Simulation summary

formula & symmetry & system & functional & remark & result & measured \\
\hline
Fe₄N(111) [Pm-3m] on Mg₄Nb₂O₉(0001) [P-3c1] & - & - & r2SCAN+rVV10 & - & shortest distance across 2.03 Å; interface dipole 1.96 eV & - \\
Na2MoO4 & Fd-3m & - & r²SCAN & - & electron Frohlich coupling 8.34; hole Frohlich coupling 8.02; mean longitudinal polar phonon 54 meV & - \\
NiPdCu2 & P4/mmm & double counting: fixed, bands: r2scan, kelvin: 600 & r2SCAN+DMFT at 600 K with a fixed double counting & - & magnetic ions' share of the states at the poorer edge of the gap by DMFT, taken as 0 if there is no gap or a wide band sets it 0.00 % & - \\
C6H13CdNO9 & P21 & - & r2SCAN+rVV10 & - & computed least direct gap 5.19 eV & - \\
(1 1 3) Ni₇Fe₅ surface & P4/mmm, no. 123 & slab: large & the study of adsorption in BEEF-vdW (on RPBE's structures) & - & spread of the adsorption energy of H over BEEF-vdW's ensemble 0.07 eV & - \\
NbBaTeO₆ & P-31c, no. 163 & - & r²SCAN & - & states at Fermi level with spin-orbit coupling 0.24 per eV per atom & - \\
P4/mmm TiAl(001) on Fm-3m CaF2(111) & - & - & r2SCAN+rVV10 & - & shortest distance across 1.99 Å; interface dipole 2.49 eV & - \\
Mg2Sn3 & R-3m & - & r²SCAN & - & lowest optical phonon at the zone centre (negative if imaginary) -26.64 cm⁻¹ & - \\
SnNi₂Zr₂ & Cmmm, no. 65 & - & r²SCAN & - & field gradient Vzz (Zr) -3.40 ×10²¹ V/m²; field gradient's asymmetry (Zr) 0.21; quadrupole coupling size (Zr) 14.5 MHz; highest NQR line (Zr) 4.30 MHz; field gradient Vzz (Ni) 7.34 ×10²¹ V/m²; field gradient's asymmetry (Ni) 0.33 & - \\
Ba2Pd3AgGe4 & P-4m2 & - & r²SCAN & - & energy of formation -0.57 eV/atom & - \\
HfO2 & Pbcn & - & r²SCAN & - & shear modulus 83 GPa; Young's modulus 217 GPa & HfO2 (P21/c): shear modulus = 109.2 GPa (powder, sonic resonance at room temperature); HfO2 (monoclinic, P21/c): Young's modulus = 240 GPa (298 K) \\
LaBiO2Se & P21/m & - & LAK & doubtful: it includes the strain energy of another functional's geometry & energy of formation -2.24 eV/atom & - \\
Pt3Sn on N-terminated diamond(001) & - & - & r²SCAN & - & interface energy 4.27 J/m² & - \\
CrAlMgO₄ & Imma, no. 74 & temperature: 600 & Boltzmann equation in r2SCAN+U & without scattering by spins & mean lattice thermal conductivity in r2SCAN+U at 600 K 17.5 W/(m K); lattice thermal conductivity in its worst direction at 600 K by the Boltzmann equation in r2SCAN+U 16.40 W/(m K); ratio of the best direction's lattice thermal conductivity to the worst's at 600 K by the Boltzmann equation in r2SCAN+U 1.11 & - \\
SrTa₂O₆(001) [Pnma] covered by LaAlO₃(110) [Pm-3m] & - & - & r2SCAN+rVV10 with HSE06 band edges & - & valence offset (film less substrate) 0.66 eV; conduction offset (film less substrate) 0.73 eV & - \\
Al₃GaZn₄La₂ & P-4m2, no. 115 & - & r²SCAN & - & reflectance (450 nm) 57 %; reflectance (550 nm) 58 %; reflectance (633 nm) 59 %; reflectance (650 nm) 59 % & - \\